Cl4 I2 Rb2 Tc1 (I4/mmm, No. 139); r2SCAN+SOC; magnetocrystalline anisotropy constant -1.35 MJ/m³; E_MAE -2.4 meV per magnetic atom
Ti2Rh intermetallic (I4/mmm, No. 139), +0.5% biaxial strain in the (100) plane; PET-MAD-S 1.6 (machine-learned potential); wavenumber of the lowest-lying optical phonon at the Brillouin zone centre (negative if imaginary) 181.5 1/cm
Y2CuAg intermetallic (P4/mmm, No. 123); r2SCAN; unscreened free-electron (Drude) plasma energy 5.12 eV; ħω of the lowest plasmon 11.75 eV; LSPR quality factor −ε′/ε″ (λ = 633 nm) 0.53; fraction of incident sunlight absorbed by an opaque specimen 39 %; visible transmittance T_vis at a film thickness of 10 nm 51 %; spectral width of the hyperbolic regime 0.00 eV
P-3m1 Ta2C(01-11) on Pmn21 TaIrTe4(001); r2SCAN+rVV10; work of separation 1.13 J/m2; minimum interfacial distance 2.79 Å; ΔΦ (Ta2C relative to TaIrTe4) -0.01 eV
NaCl-type BaTe, substitutional yttrium impurity at the barium site (Y(Ba)); HSE06; (+/0) donor level above the valence band 2.26 eV; (+/0) donor level below the conduction band 0.04 eV
NpNi2 intermetallic (R-3m, No. 166); PBEsol; volume per atom 13.8 Å^3/atom; vs experiment: NpNi2 (Fd-3m): volume 14.90 Å³/atom (diffraction)
MoSSe (Pmma), neutral S vacancy, 24-atom cell; GFN1-xTB (tight binding) (remark: doubtful: it relaxed to a cell whose proportions differ from the given one's by over 8%); calculated widest band gap in the vicinity of the Fermi level 0.293 eV; calculated ε(lowest unoccupied) − ε(highest occupied) 0.293 eV; vs experiment: MoSSe (P3m1): band gap 1.96 eV (film, 1 layer, 13 K, scanning tunnelling spectroscopy)
Zr2CuZn16 intermetallic (R3m, No. 160); r2SCAN; nearest-neighbour Zn–Zn distance 2.46 Å; minimum copper–zinc bond distance d_min 2.55 Å; minimum zirconium–copper bond distance d_min 2.96 Å; minimum zirconium–zinc bond distance d_min 2.98 Å
cubic perovskite SrTiO3; r2SCAN; mass per unit volume 5.11 g cm⁻³; ΔE vs. competing phases -46 meV per atom; cohesive energy of the solid 6.45 eV per atom; vs experiment: density 5.11 g/cm³ (theoretical full density)
CsBaMn2I8 (cesium barium manganese iodide) (P-3, No. 147); r2SCAN+U+rVV10; Cs 5p orbital occupancy per atom 6.0; centroid of the occupied Cs 5p PDOS (EF = 0) -7.60 eV; Ba 5p orbital occupancy per atom 6.0; centroid of the occupied Ba 5p PDOS (EF = 0) -12.52 eV; Mn 3d orbital occupancy per atom 5.3; centroid of the occupied Mn 3d PDOS (EF = 0) -3.62 eV
La2Sn2O7 (lanthanum tin oxide) (Fd-3m, No. 227), -1.5% uniaxial strain along [110]; HSE06; mass per unit volume 6.841 g cm⁻³; average nearest-neighbor distance 2.134 Å; shortest bond length from Sn to its first coordination sphere 2.055 Å; maximum first-shell Sn–neighbour separation r_max 2.083 Å; mean transverse strain ε_trans 0.414 %
Hf2 N2 O1 (P1, No. 1), substitutional carbon impurity at the oxygen site (C(O)), site 1a at 0.24 0.78 0.74, in the growth that favours it most; r2SCAN with HSE06 band edges (remark: further charges may be stable); defect formation energy at mid-gap 3.23 eV